| Formula | Space group | System | Theory | Remark | Result | experiment |
|---|---|---|---|---|---|---|
| LaPdBi | F-43m | - | r2SCAN+SOC | The undoped crystal's own electrons and holes change the coefficient by 10 μV/K or more up to 10¹⁸ per cm³ at 300 K, up to 10¹⁹ at 600 K and up to 10²⁰ at 900 K, and the second set's often at heavier doping and lower temperature too. Those values, of which some even have their sign reversed, hang on the gap, and on giving electrons and holes the same relaxation time. HSE06 gives these bands a gap of 0.24 eV | undoped Seebeck coefficient (300 K) 89 μV/K; undoped Seebeck coefficient (600 K) 17 μV/K; undoped Seebeck coefficient (900 K) -9 μV/K | - |
| Sr$_{7}$ZrN$_{6}$ | Pbcn | - | r2SCAN | - | mean Bader charge (Sr) 1.38 e; mean Bader charge (Zr) 2.07 e; mean Bader charge (N) -1.96 e | - |
| RhPt$_{3}$Cu | P2$_{1}$/m | - | r2SCAN | - | states at Fermi level with spin-orbit coupling 1.25 per eV per atom; cohesive energy with spin-orbit coupling 4.94 eV/atom | - |
| nickel(II) tungstate | P2/c | - | PBEsol+U | - | largest spin moment on one atom 1.740 μB | ordered moment 2.25 μB (for Ni, by neutron diffraction, on a single crystal) |
| ordered CaHf$_{0.5}$Ti$_{0.5}$O$_{3}$ | I4/m | at 6 GPa | GLLB-SC | - | calculated band gap 5.50 eV | - |
| Nb$_{2}$Ti$_{3}$Mn | R$\bar{3}$m | - | HSE06 | - | lowest optical phonon at the zone centre (negative if imaginary) 138.2 cm⁻¹ | - |
| LiRhS4 | P21/c | at 300 K | r2SCAN | - | cubic forces at classical thermal displacements percent of harmonic 15; four phonon percent of heat carrying phonons scattering 5; tunnelling percent of conductivity 1 | - |
| AgZn$_{2}$InS$_{4}$ | I$\bar{4}$ | temperature: 300, grain: 20 | Boltzmann equation in the hybrid HSE06 | - | mean lattice thermal conductivity at 300 K by the Boltzmann equation in HSE06 5.12 W/(m K); lattice thermal conductivity in its worst direction at 300 K by the Boltzmann equation in HSE06 4.95 W/(m K); ratio of the best direction's lattice thermal conductivity to the worst's at 300 K by the Boltzmann equation in HSE06 1.05; mean width of the phonons, as a share of their frequency, at 300 K by the Boltzmann equation in HSE06 1.48 %; share of the lattice thermal conductivity that is tunnelling between modes at 300 K by the Boltzmann equation in HSE06 1.78 %; mean lattice thermal conductivity in HSE06 at 300 K in grains of 20 nm 1.33 W/(m K) | - |
| InGaTeO$_{6}$ | P$\bar{3}$1c | - | HSEsol | - | formation energy -1.55 eV per atom | - |
| FeRuP4 | P2/m | holes | HSE06+SOC | - | Seebeck coefficient at 600 K (doping 1e+18 per cm³) 609 μV/K; Seebeck coefficient at 600 K (doping 1e+19 per cm³) 412 μV/K; Seebeck coefficient at 600 K (doping 1e+20 per cm³) 230 μV/K; Seebeck coefficient at 600 K (doping 1e+21 per cm³) 105 μV/K | - |
| FeRuAl$_{4}$ | Cmmm | - | r2SCAN | - | longitudinal speed of sound in a polycrystal 7.894 km/s; transverse speed of sound in a polycrystal 4.835 km/s; elastic Debye temperature 673.5 K | - |
| scandium oxide fluoride | Pnma | - | r2SCAN | - | quadrupole coupling size (O) 0.315 MHz; highest NQR line (O) 0.093 MHz; field gradient Vzz (F) -2.37 ×10²¹ V/m²; field gradient's asymmetry (F) 0.11 | - |
| HgCdOSe | Pca2$_{1}$ | electrons | HSE06+SOC | - | Seebeck coefficient at 600 K (doping 1e+18 per cm³) -121 μV/K; Seebeck coefficient at 600 K (doping 1e+19 per cm³) -90 μV/K | - |
| SrNiRhAs$_{2}$ | I$\bar{4}$m2 | - | r2SCAN | - | states at the Fermi level per eV per atom of its element (Sr 4d) 0.44; states at the Fermi level per eV per atom of its element (Ni 3d) 1.04; states at the Fermi level per eV per atom of its element (Rh 4d) 1.00; states at the Fermi level per eV per atom of its element (As 4s) 0.031; states at the Fermi level per eV per atom of its element (As 4p) 0.49 | - |
| La$_{2}$AgBi$_{4}$ | P$\bar{4}$m2 | - | r2SCAN+rVV10 | - | interband ε2 (0.5 eV) 52; interband ε2 (0.75 eV) 32; interband ε2 (1 eV) 21; interband ε2 (1.25 eV) 14; interband ε2 (1.5 eV) 10; interband ε2 (2 eV) 11 | - |
| BaGeB$_{2}$Se$_{6}$ | P1 | - | r2SCAN | - | largest Pockels coefficient 5.38 pm/V; largest n3r 91.7 pm/V; largest n3r over the permittivity along the field 7.76 pm/V | - |